Q: What does MACE-MPA-0 (machine-learned potential) give for Pt₄Ru (I4/m, no. 87) (remark: without LO-TO splitting)?
A: The highest phonon wavenumber at q = 0 (without LO–TO splitting) is 163 cm^-1.

Task: estimate the GGA-PBEsol result for Al₂ZnCuAu₂Sc₂ (P-4m2, no. 115) (remark: without LO-TO splitting).
Answer: highest phonon wavenumber at q = 0 (without LO–TO splitting) 282 cm^-1

Q: What does HSE give for Z phase (CrNbN) (remark: without LO-TO splitting)?
A: The highest phonon wavenumber at q = 0 (without LO–TO splitting) is 595 cm^-1.

Task: estimate the rVV10 result for C28H14Cl2N4 (P-1) (+2.25% biaxial strain in the (001) plane, other dimensions held) (remark: without LO-TO splitting).
Answer: highest phonon wavenumber at q = 0 (without LO–TO splitting) 3118 cm^-1

Task: estimate the SevenNet-l3i5 (machine-learned potential) result for RuSb₄ (C222₁, no. 20) (remark: without LO-TO splitting).
Answer: highest phonon wavenumber at q = 0 (without LO–TO splitting) 208 cm^-1

Q: What does PET-OMat-S (machine-learned potential) give for CdIrNiGa (F-43m) (remark: without LO-TO splitting)?
A: The highest phonon wavenumber at q = 0 (without LO–TO splitting) is 193 cm^-1.

Q: What does GGA-PBEsol give for CuAuRb₂Se₂ (C2/m, no. 12) (+1% [100] uniaxial strain) (remark: without LO-TO splitting)?
A: The highest phonon wavenumber at q = 0 (without LO–TO splitting) is 314 cm^-1.

Task: estimate the HSE result for La2Pt2Al (Immm) (remark: without LO-TO splitting).
Answer: highest phonon wavenumber at q = 0 (without LO–TO splitting) 271 cm^-1

Task: estimate the GGA-PBEsol result for In5Sn (R32) (remark: without LO-TO splitting).
Answer: highest phonon wavenumber at q = 0 (without LO–TO splitting) 120 cm^-1

Q: What does HSE give for Au₂Ni (I4/mmm, no. 139) (remark: without LO-TO splitting)?
A: The highest phonon wavenumber at q = 0 (without LO–TO splitting) is 203 cm^-1.

Q: What does MACE-MPA-0+D3(BJ) (machine-learned potential) give for Sb₄S₅ (P2₁, no. 4) (remark: doubtful: it relaxed to a cell whose proportions differ from the given one's by over 8%; without LO-TO splitting)?
A: The highest phonon wavenumber at q = 0 (without LO–TO splitting) is 334 cm^-1.

Task: estimate the GGA-PBEsol result for Mo₃Nb₅ (Cmmm, no. 65) (remark: without LO-TO splitting).
Answer: highest phonon wavenumber at q = 0 (without LO–TO splitting) 263 cm^-1

Task: estimate the GGA-PBEsol result for Ti₂Ba₃O₇ (Fmm2, no. 42) (remark: without LO-TO splitting).
Answer: highest phonon wavenumber at q = 0 (without LO–TO splitting) 610 cm^-1

Task: estimate the PET-OMat-S (machine-learned potential) result for MgRh5 (R32) (-1.2% biaxial strain in the (0001) plane) (remark: without LO-TO splitting).
Answer: highest phonon wavenumber at q = 0 (without LO–TO splitting) 310 cm^-1

Task: estimate the PET-OMat-S (machine-learned potential) result for TiPdNiAu (I-4m2) (remark: without LO-TO splitting).
Answer: highest phonon wavenumber at q = 0 (without LO–TO splitting) 217 cm^-1

Q: What does HSE give for Cs₂SeI₄ (I4/mmm, no. 139) ((001) in-plane biaxial strain of -2.4%) (remark: without LO-TO splitting)?
A: The highest phonon wavenumber at q = 0 (without LO–TO splitting) is 140 cm^-1.

Q: What does PET-OMAD-S (machine-learned potential) give for RuW₃ (Pm-3n, no. 223) (remark: without LO-TO splitting)?
A: The highest phonon wavenumber at q = 0 (without LO–TO splitting) is 239 cm^-1.

Task: estimate the GGA-PBEsol result for In4NP2Sb (P3m1) (remark: without LO-TO splitting).
Answer: highest phonon wavenumber at q = 0 (without LO–TO splitting) 506 cm^-1

Experimentally, unstrained SiC (3-layer polytype, F-43m) has a highest zone-centre phonon of 795 cm⁻¹ (Raman).
Task: estimate the GGA-PBEsol result for 2H-silicon carbide (P6₃mc, no. 186) (+4.5% [11-20]/[1-100] shear strain) (remark: without LO-TO splitting).
Answer: highest phonon wavenumber at q = 0 (without LO–TO splitting) 827 cm^-1

Q: What does MACE-MPA-0 (machine-learned potential) give for Rh₄W (I4/mmm, no. 139) (remark: without LO-TO splitting)?
A: The highest phonon wavenumber at q = 0 (without LO–TO splitting) is 199 cm^-1.

Task: estimate the GGA-PBEsol result for Sc2HfS4 (Cmmm) (remark: without LO-TO splitting).
Answer: highest phonon wavenumber at q = 0 (without LO–TO splitting) 357 cm^-1

Task: estimate the PET-OMat-S (machine-learned potential) result for Pd₃W (P6₃/mmc, no. 194) (lattice parameters set to WRh₃ values) (remark: without LO-TO splitting).
Answer: highest phonon wavenumber at q = 0 (without LO–TO splitting) 239 cm^-1

Q: What does r²SCAN give for Cr₂PbK₂O₈ (R-3m, no. 166) (remark: has imaginary modes; without LO-TO splitting)?
A: The highest phonon wavenumber at q = 0 (without LO–TO splitting) is 967 cm^-1.

Task: estimate the HSE result for ZrVMo (P3m1) (on the lattice of ZrNbMo) (remark: without LO-TO splitting).
Answer: highest phonon wavenumber at q = 0 (without LO–TO splitting) 238 cm^-1